Computed values

| Crystal | Symmetry | Case | Method | Remark | Result | experiment |
|---|---|---|---|---|---|---|
| monoclinic tricobalt tetrasulfide | C2/m, No. 12 | - | r2SCAN | - | calculated smallest direct band-gap energy Eg,dir 0.31 eV | - |
| ScMgH4 | P4/mmm | - | r2SCAN | - | magnetic moment per atom 0.00 μB per atom | - |
| rhombohedral Ti₆C₃O₄ | R3̄m, No. 166 | wavelength: 633, thickness: 10 | r2SCAN+rVV10 | - | yellowness (b*) -2; C* (CIE L*C*h) 6; solar absorptivity of a planar surface 53 %; visible light transmittance of a film 10 nm thick 47 %; hyperbolic bandwidth 0.24 eV; polarization contrast in reflectance at 633 nm 12 points | - |
| CaScCo4Si4 | P4/mmm | - | r2SCAN | - | second-highest principal plasma energy divided by the highest 0.78; a* − b* 7 | - |
| orthorhombic HfZr₃O₈ | Pmm2, No. 25 | antimony atom occupying a zirconium lattice site (site 1 of 2), 1 in every 6 substituted | RPBE | - | cell spin magnetic moment 0.985 μ_B; maximum spin magnetic moment on a single atom 0.224 μ_B | - |
| hexagonal tantalum diselenide | P6₃/mmc, No. 194 | atomically thin sheet, 1L | LDA | - | cleavage energy 0.25 J m-2 | - |
| Li4GeO4 | Cmcm | - | r2SCAN | - | ρ 3.19 g/cm³; decomposition energy (negative if stable) -32 meV per atom; crystal binding energy relative to isolated atoms 4.54 eV atom⁻¹ | - |
| trigonal IrCoNiAl₃ | P3m1, No. 156 | - | PET-OMat-S (machine-learned potential) | - | elastic constant C44 47.59 GPa; ν (Hill average) 0.365; longitudinal sound velocity vl (polycrystalline) 5.390 km s⁻¹; aggregate shear-wave velocity VS 2.485 km s⁻¹; θD from elastic constants 357.9 K | - |
| orthorhombic SrPbGeSe₄ | Ama2, No. 40 | - | G0W0 from r2SCAN (with r2SCAN's spin-orbit coupling added) | - | calculated minimum direct band gap (G0W0+SOC) 2.45 eV; smallest vertical gap minus band gap by single-shot GW including spin-orbit effects 0.07 eV | - |
| hexagonal LaZn₅ | P6/mmm, No. 191 | - | PBEsol | - | minimum optical phonon frequency ω_min at the Γ point (imaginary modes negative) 84.44 1/cm | - |
| monoclinic Ti₃Cr₂N₅ | C2/m, No. 12 | (100)-oriented surface, 17.0 Å thin film | r2SCAN | doubtful: it includes the strain energy of another functional's geometry | surface formation energy 3.04 J m-2 | - |
| monoclinic Na₂Cu₂TiSe₄ | Pm, No. 6 | - | PBE | - | ρ 4.20 g/cm³; decomposition energy (negative if stable) -27 meV per atom; crystal binding energy relative to isolated atoms 3.64 eV atom⁻¹ | - |
| hexagonal ThOsBr | P6₃/mmc, No. 194 | - | r2SCAN+rVV10 | - | ρ 9.79 g/cm³; decomposition energy (negative if stable) 87 meV per atom; crystal binding energy relative to isolated atoms 6.43 eV atom⁻¹; density of states at the Fermi level 0.61 per eV per atom | - |
| rhombohedral zinc silicon nitride | R3m, No. 160 | - | PBE | doubtful: it includes the strain energy of another functional's geometry | formation enthalpy -0.41 eV atom⁻¹ | - |
| tetragonal Hf₂IrH₂ | I4/mmm, No. 139 | - | r2SCAN | - | volume 12.2 Å³/atom | - |
| cubic lutetium dihydride | - | 4 GPa | r2SCAN | - | volume 10.0 Å³/atom | LuH2 (Fm-3m) at ambient pressure: volume = 10.62 Å³/atom (diffraction) |
| rhombohedral K₂SrP₆ | R3̄m, No. 166 | - | LAK | - | magnetic moment per atom 0.00 μB per atom | - |
| cubic rhenium trioxide | Pm3̄m, No. 221 | 15 GPa | SevenNet-0 (machine-learned potential) | - | minimum optical phonon frequency ω_min at the Γ point (imaginary modes negative) 96.78 1/cm | - |
| cubic HfNiGe | F4̄3m, No. 216 | - | PBEsol | - | hole conductivity effective mass (directional harmonic mean) 0.532 m₀; modulus of rigidity (Hill average) 91.00 GPa; modulus of elasticity (Hill average) 229.3 GPa; elastic constant C11 275.2 GPa; elastic constant C12 101.6 GPa | - |
| tetragonal Sc₂PC₂ | I4/mmm, No. 139 | - | PET-OMAD-S (machine-learned potential) | without LO-TO splitting | top zone-centre optical mode 931 1/cm | - |
| trigonal Th₃C₂As | P3̄m1, No. 164 | - | r2SCAN | - | volume 21.9 Å³/atom | - |
| Rb2Ba2Sr2W2O11 | P1 | - | PBEsol | - | volume 16.0 Å³/atom | - |
| orthorhombic Ti₃VFe₂P₃ | Amm2, No. 38 | - | r2SCAN | - | formation enthalpy -1.05 eV atom⁻¹ | - |
| lithium fluoride | - | - | PBE | - | static dielectric constant κ 10.7 | static permittivity = 8.8 |